The ionization energy of the yttrium (Y) atom is 6.22 eV. The measured ionization energy of zirconium (Zr) is 6.63 eV.